Computed values

BaDy<sub>2</sub>PdO<sub>5</sub> (No. 127)
functional: DFT-r2SCAN
ΔH<sub>f</sub>: -2.99 eV atom⁻¹

Li<sub>2</sub>La<sub>2</sub>Si<sub>3</sub> (No. 63)
functional: r2SCAN + spin-orbit coupling
remark: The undoped crystal's own electrons and holes change the coefficient by 10 μV/K or more up to 10²⁰ per cm³ at 300 K, up to 10²¹ at 600 K and up to 10²¹ at 900 K, and the second set's often at heavier doping and lower temperature too. Those values, of which some even have their sign reversed, hang on the overlap, and on giving electrons and holes the same relaxation time. r2SCAN can close a real gap. HSE06 gives these bands no gap
intrinsic σ/τ at 300 K: 45 ×10¹⁸ per Ω m s
intrinsic σ/τ at 600 K: 53 ×10¹⁸ per Ω m s
intrinsic σ/τ at 900 K: 60 ×10¹⁸ per Ω m s

AuIr$_{3}$La$_{8}$Te$_{4}$ (R-3m, No. 166)
functional: r2SCAN+rVV10
unscreened free-electron (Drude) plasma energy: 2.65 eV
minimum unscreened plasma energy over polarizations: 2.59 eV
lowest plasmon excitation energy: 12.70 eV
α<sub>s</sub> (opaque sample): 61 %
luminous transmittance of a 10 nm thick film: 46 %
hyperbolic window width: 0.00 eV

KBaAmO<sub>4</sub> (No. 107)
functional: DFT-r2SCAN
magnetic moment per atom: 0.00 μB/atom

Tl<sub>2</sub>NiInF<sub>6</sub> (No. 225)
functional: r2SCAN+U shifted to the HSE06 gap
static refractive index n(0): 2.10
high-frequency dielectric constant ε<sub>∞</sub>: 4.42
index of refraction n for 589 nm light: 2.48
threshold energy for direct absorption of 1 per micrometer: 2.45 eV
calculated blueshift of the absorption onset from the bandgap: 1.47 eV
threshold energy for direct absorption of 10 per micrometer: 2.47 eV

MgPt4 (Imma)
functional: DFT-r2SCAN
Pt 5d PDOS per atom integrated over occupied states: 9.0
occupied Pt 5d band centre relative to E<sub>F</sub>: -3.26 eV

monolayer BiOCl on TiTe2
functional: r2SCAN+rVV10
work per unit area to rigidly separate the interface: 0.218 J/m2
interlayer spacing at the contact: 3.445 angstrom
contact work function: 5.005 eV
E<sub>vac</sub>(with sheet) − E<sub>vac</sub>(without sheet): -0.017 eV

CsCl-type PdCu
functional: optB88-vdW
volume: 13.7 Å³ per atom
experiment: volume 13.34 Å³/atom (diffraction)

Cd<sub>3</sub>HgTe<sub>4</sub> (No. 160), uniaxial [1-100] strain of +2.25%
functional: B3PW91
calculated energy band gap: 1.06 eV
experiment: Cd0.75Hg0.25Te (alloy, F-43m): optical gap 1.15 eV (film, electrodeposited as x = 0.72, annealed at 300 C with Hg loss, optical absorption)

Ba2AuIn4Ge3 (P-4m2)
functional: DFT-r2SCAN
electric field gradient V<sub>zz</sub> at Ba: -2.85 ×10²¹ V/m²
EFG asymmetry parameter η at the Ba site: 0.53
Ba NQCC (absolute value): 16.3 MHz
frequency of the uppermost Ba NQR line: 8.50 MHz

MoO$_{7}$Sr$_{3}$Ti (Imm2, No. 44)
functional: r2SCAN+U
stiffness matrix element C<sub>44</sub>: 73.4 GPa
stiffness matrix element C<sub>55</sub>: 71.7 GPa
stiffness matrix element C<sub>66</sub>: 81.5 GPa

CuIrTeO<sub>6</sub> (No. 163)
functional: DFT-r2SCAN
calculated density: 7.92 g/cm^3

Na2Sm2Ti3O10 (I4/mmm)
functional: DFT-r2SCAN
effective mass of holes in the a–b plane: 2.0 m_e
c-axis hole mass m<sub>h</sub>,c: 36 m_e

Pb<sub>2</sub>Bi<sub>2</sub>Te<sub>5</sub> (No. 164)
functional: r2SCAN+rVV10
rms vibrational amplitude of lead along a single axis at T = 298 K: 0.146 angstrom
rms vibrational amplitude of bismuth along a single axis at T = 298 K: 0.121 angstrom
rms vibrational amplitude of tellurium along a single axis at T = 298 K: 0.126 angstrom

hexagonal GaTe (P63/mmc), -1.2% uniaxial strain along [1-100]
functional: HSE06+D3
frequency of the lowest Γ-point optical mode (negative values denote imaginary frequencies): 13.33 cm⁻¹

KBa<sub>2</sub>SbO (No. 123)
functional: DFT-PBEsol
remark: without LO-TO splitting
highest Γ-point phonon frequency: 286 cm⁻¹

AgInTeS4 (Imma), electrons
functional: HSE06 + spin-orbit coupling
Seebeck coefficient (1e+18 cm⁻³ doping, 600 K): -503 μV K⁻¹
Seebeck coefficient (1e+19 cm⁻³ doping, 600 K): -308 μV K⁻¹
Seebeck coefficient (1e+20 cm⁻³ doping, 600 K): -137 μV K⁻¹
Seebeck coefficient (1e+21 cm⁻³ doping, 600 K): -37 μV K⁻¹

V<sub>6</sub>FeNi (No. 200)
functional: DFT-r2SCAN
electric field gradient V<sub>zz</sub> at V: 3.91 ×10²¹ V/m²
EFG asymmetry parameter η at the V site: 0.51
V NQCC (absolute value): 4.92 MHz
frequency of the uppermost V NQR line: 1.03 MHz
electric field gradient V<sub>zz</sub> at Fe: 0.00 ×10²¹ V/m²
electric field gradient V<sub>zz</sub> at Ni: 0.00 ×10²¹ V/m²

Ba<sub>2</sub>InBiSb (No. 11)
functional: r2SCAN+rVV10
Ba 5p PDOS per atom integrated over occupied states: 6.0
occupied Ba 5p band centre relative to E<sub>F</sub>: -14.52 eV
In 5s PDOS per atom integrated over occupied states: 1.4
occupied In 5s band centre relative to E<sub>F</sub>: -5.61 eV
In 5p PDOS per atom integrated over occupied states: 2.0
Bi 6s PDOS per atom integrated over occupied states: 1.8

rhombohedral bismuth triiodide, Mg on the Bi site
functional: DD-RSH-CAM
remark: further charges may be stable
charge-state transition level (+1/−1) referenced to the VBM: 0.68 eV
charge-state transition level (+1/−1) under the CBM: 2.83 eV

P6/mmm NdGa2(0001) on Pm-3m Pd3Sn(111)
functional: r2SCAN+rVV10
ideal work of separation: 2.78 J/m2
shortest distance across the interface: 2.76 angstrom
work function of NdGa<sub>2</sub> minus that of Pd<sub>3</sub>Sn: -1.25 eV

CdZnTe<sub>2</sub> (No. 115), neutral Zn vacancy, Zn-rich limit
functional: r2SCAN+rVV10
E<sub>form</sub>: 2.54 eV

Co<sub>2</sub>Pt<sub>2</sub>Cu<sub>3</sub> (No. 12)
functional: DFT-PBEsol
incompressibility: 207 GPa

MgHgIn<sub>2</sub> (No. 123)
functional: r2SCAN+rVV10
ΔH<sub>f</sub>: -0.08 eV atom⁻¹